First-principles data

formula; space group; system; functional; volume at 300 K by SCPH in a learned potential [Å³ per atom]; vibrational entropy at 300 K by SCPH in a learned potential [J/(mol K)]; lab value
calcite-type GaBO3; R-3c; temperature: 300; PET-MAD, anharmonic (SCPH), at 300 K, on a structure that the potential relaxed and DFT didn't; 8.69; 63.0; volume 8.53 Å³/atom (100 K, diffraction)
CaCuCl3; C2/m; temperature: 300; PET-OMAD, anharmonic (SCPH), at 300 K (on a structure that the potential relaxed and DFT didn't); 23.75; 188.5; -
Na2Sb(AsF6)F6; P312; temperature: 300; PET-MAD, anharmonic (SCPH), at 300 K, on a structure that the potential relaxed and DFT didn't; 14.31; 395; -
La3Si3F2; Cmcm; temperature: 300; PET-OMat, anharmonic (SCPH), at 300 K, on a structure that the potential relaxed and DFT didn't; 21.28; 252.0; -
HgIn2Se4; I-4; temperature: 300; PET-OMAD, anharmonic (SCPH), at 300 K, on a structure that the potential relaxed and DFT didn't; 28.47; 304.5; volume 28.00 Å³/atom (diffraction)
Cs2AcIO6; Fm-3m; temperature: 300; PET-MAD, anharmonic (SCPH), at 300 K, on a structure that the potential relaxed and DFT didn't; 17.29; 252; -
CaAg2CdCl6; R-3; temperature: 300; PET-OMAD, anharmonic (SCPH), at 300 K (on a structure that the potential relaxed and DFT didn't); 24.61; 421; -
KCaBr3; R-3c; temperature: 300; PET-OMAD, anharmonic (SCPH), at 300 K (on a structure that the potential relaxed and DFT didn't); 34.33; 247.0; -
MnPaF6; Fm-3m; temperature: 300; PET-OMat, anharmonic (SCPH), at 300 K (on a structure that the potential relaxed and DFT didn't); 20.44; 252.0; -
YCoNi4; P6/mmm; temperature: 300; PET-OMat, anharmonic (SCPH), at 300 K, on a structure that the potential relaxed and DFT didn't; 13.70; 188.4; -
BaNi2Ge; P63/mmc; temperature: 300; PET-OMAD, anharmonic (SCPH), at 300 K, on a structure that the potential relaxed and DFT didn't; 20.27; 155.2; -
BaPb2Sn2Te5; C2/m; temperature: 300; PET-OMAD, anharmonic (SCPH), at 300 K (on a structure that the potential relaxed and DFT didn't); 35.08; 533; -
CaLaO2I; Cmcm; temperature: 300; PET-MAD, anharmonic (SCPH), at 300 K, on a structure that the potential relaxed and DFT didn't; 23.42; 156.0; -
ordered Cs0.5Rb0.5I; R-3m; temperature: 300; PET-OMAD, anharmonic (SCPH), at 300 K (on a structure that the potential relaxed and DFT didn't); 54.13; 124.2; -
Cu2ScInO4; R-3m; temperature: 300; PET-MAD, anharmonic (SCPH), at 300 K, on a structure that the potential relaxed and DFT didn't; 13.27; 184.0; -
Y2GeS; I41/amd; temperature: 300; PET-OMAD, anharmonic (SCPH), at 300 K, on a structure that the potential relaxed and DFT didn't; 22.82; 127.6; -
TlAcF6; R-3; temperature: 300; PET-MAD, anharmonic (SCPH), at 300 K (on a structure that the potential relaxed and DFT didn't); 13.40; 229.6; -
NaCuSe; P4/nmm; temperature: 300; PET-MAD, anharmonic (SCPH), at 300 K, on a structure that the potential relaxed and DFT didn't; 19.18; 118.5; volume 19.11 Å³/atom (diffraction)
ordered Cs0.2K0.8Br; Immm; temperature: 300; PET-OMAD, anharmonic (SCPH), at 300 K (on a structure that the potential relaxed and DFT didn't); 39.05; 103.2; -
TlSrIO6; P-6c2; temperature: 300; PET-OMAD, anharmonic (SCPH), at 300 K (on a structure that the potential relaxed and DFT didn't); 15.89; 216.0; -
hexagonal CsAlF4; -; temperature: 300; PET-MAD, anharmonic (SCPH), at 300 K, on a structure that the potential relaxed and DFT didn't; 16.32; 152.4; volume 16.12 Å³/atom (diffraction)
BaSn4Te5; Immm; temperature: 300; PET-OMAD, anharmonic (SCPH), at 300 K (on a structure that the potential relaxed and DFT didn't); 34.15; 519; -
LiBeAs; P4/nmm; temperature: 300; PET-OMAD, anharmonic (SCPH), at 300 K, on a structure that the potential relaxed and DFT didn't; 14.45; 67.8; volume 14.57 Å³/atom (diffraction)
CaCu2HgCl6; R-3; temperature: 300; PET-OMAD, anharmonic (SCPH), at 300 K (on a structure that the potential relaxed and DFT didn't); 23.81; 415; -